DFT results

r2SCAN+rVV10 run on anti-La2O3-type Mg3Sb2, calculated at 300 K finished: lattice thermal conductivity (a) = 1.6 W/(m K), lattice thermal conductivity (b) = 1.6 W/(m K), lattice thermal conductivity (c) = 1.6 W/(m K); vs expt.: thermal conductivity = 1.55 W/(m K) (single crystal, in the basal plane, steady state below 300 K), thermal conductivity = 1.4 W/(m K) (300 K)
HSE run on corundum-type Mg4Ta2O9 in P-3c1, Mg on Ta's site (remark: further charges may be stable) finished: transition level above valence band (-1/-2) = 2.08 eV, transition level below conduction band (-1/-2) = 3.97 eV, transition level above valence band (-2/-3) = 2.40 eV, transition level below conduction band (-2/-3) = 3.64 eV
r²SCAN run on AlPd6Se2 in #107 finished: interband ε2 (0.5 eV) = 49, interband ε2 (0.75 eV) = 38, interband ε2 (1 eV) = 45, interband ε2 (1.25 eV) = 40, interband ε2 (1.5 eV) = 38, interband ε2 (2 eV) = 23
r2SCAN+rVV10 with HSE06 band edges run on SmNaSe2 in #166, Se interstitial (Se_i), defect formation energy minimized over growth conditions (remark: further charges may be stable) finished: formation energy with Fermi level at valence band top (charge +2) = 0.85 eV, formation energy with Fermi level at valence band top (charge +1) = 1.27 eV, formation energy with Fermi level at valence band top (charge 0) = 1.65 eV, formation energy with Fermi level at valence band top (charge -2) = 6.50 eV
r2SCAN+rVV10 run on Os (0001)/ScB2 (10−11) finished: work of separation = 4.20 J/m², work of adhesion (at most twice the metal's surface energy) = 4.20 J/m², contact angle = 81 degrees, spacing = 1.78 Å
r²SCAN run on RhPtZn6 in Pmm2 finished: electrons per atom (filled shells, Rh 4d) = 8.9, band centre from the Fermi level (filled shells, Rh 4d) = -2.46 eV, electrons per atom (filled shells, Pt 5d) = 9.4, band centre from the Fermi level (filled shells, Pt 5d) = -3.76 eV, electrons per atom (filled shells, Zn 3d) = 10, band centre from the Fermi level (filled shells, Zn 3d) = -7.69 eV
r²SCAN run on PuNpSr2N4 in #10 finished: states at the Fermi level per eV per atom of its element (Sr 4d) = 0.034, states at the Fermi level per eV per atom of its element (Np 6d) = 0.025, states at the Fermi level per eV per atom of its element (Np 5f) = 0.11, states at the Fermi level per eV per atom of its element (Pu 6d) = 0.019, states at the Fermi level per eV per atom of its element (Pu 5f) = 0.49, states at the Fermi level per eV per atom of its element (N 2p) = 0.015
r²SCAN run on CrHf5Sb2 in #140 finished: states at the Fermi level = 0.60 per eV per atom
r²SCAN run on MnWNbTa in #99 finished: field gradient Vzz (Ta) = 1.68 ×10²¹ V/m², field gradient's asymmetry (Ta) = 0.00, quadrupole coupling size (Ta) = 128 MHz, highest NQR line (Ta) = 27.5 MHz, field gradient Vzz (Nb) = 0.73 ×10²¹ V/m², field gradient's asymmetry (Nb) = 0.00
r²SCAN run on ZnMg4O5 in #71, -3% equibiaxial strain in (010) finished: energy relative to the unstrained cell = 20.50 meV/atom, mean in-plane stress, positive in tension = -12.36 GPa
GGA-PBEsol run on CuZn3O in #221 finished: density of states within about 0.2 eV of the Fermi level = 0.265 states/eV per atom, shear modulus (Hill average) = 19.43 GPa, Young's modulus (Hill average) = 54.91 GPa, elastic constant C11 = 129.0 GPa, elastic constant C12 = 93.91 GPa, elastic constant C44 = 20.80 GPa
r2SCAN+rVV10 run on AgPd4Te8 in F-43m finished: wavelength (dip in reflectance) = 620 nm, reflectance (dip in reflectance) = 49 %
r2SCAN+rVV10 run on Ti2SbSe6 in C2/m finished: elastic constant (C44) = 23.0 GPa, elastic constant (C55) = 28.6 GPa, elastic constant (C66) = 21.8 GPa, elastic constant (C15) = 14.4 GPa, elastic constant (C25) = 12.0 GPa, elastic constant (C35) = 22.5 GPa
r²SCAN run on DyBi2O4Br in P4/mmm, at 600 K finished: median speed (heat carriers along the best direction) = 2.0 km/s, median lifetime (heat carriers along the best direction) = 6.8 ps
r²SCAN run on Na2PmHoS4 in P2/m (remark: 4f levels left out) finished: energy above hull = 5 meV/atom, density = 4.33 g/cm³
r2SCAN+rVV10 run on AlFrTe2 in #15 finished: field gradient Vzz (Te) = -26.3 ×10²¹ V/m², field gradient's asymmetry (Te) = 0.23
r2SCAN+rVV10 run on RbPa2Br11 in I4/mcm finished: field gradient Vzz (Rb) = 1.03 ×10²¹ V/m², field gradient's asymmetry (Rb) = 0.01, quadrupole coupling size (Rb) = 3.32 MHz, highest NQR line (Rb) = 1.66 MHz, field gradient Vzz (Pa) = 17.6 ×10²¹ V/m², field gradient's asymmetry (Pa) = 0.16
r2SCAN with HSE06 band edges run on Ba2Sc2B4O11 in #15, B vacancy (V_B), 8f position, fractional coordinates 0.05, 0.33, 0.91, synthesis conditions most favouring the defect finished: formation energy with Fermi level in mid gap = 2.80 eV
r2SCAN+rVV10 run on C18H26CuN4O4S2 in #2 finished: hole mass (at 2° from a) = 23 m_e
HSE run on Cs2SeI4 in #139 finished: calculated band gap = 2.4 eV
r²SCAN run on UO2Cl2 (uranyl chloride) in #62 finished: elastic constant (C11) = 27.7 GPa, elastic constant (C12) = 12.1 GPa, elastic constant (C13) = 16.8 GPa, elastic constant (C22) = 114 GPa, elastic constant (C23) = 23.0 GPa, elastic constant (C33) = 42.9 GPa
HSE run on CsRbSe3 in Cmc21 finished: calculated band gap = 1.7 eV
r2SCAN+rVV10 with HSE06 band edges run on Li2SnSe3 in Cc, F on Se's site, site 4a at 0.29 0.42 0.9 finished: unpaired electrons (charge +1) = 0.00, unpaired electrons (charge 0) = 1, unpaired electrons (charge -1) = 0.00
r²SCAN run on CaTi4As6O24 in #148, calculated at 300 K finished: frequency below which heat is carried in 100 nm grains (50%) = 76 cm-1, frequency below which heat is carried in 100 nm grains (90%) = 286 cm-1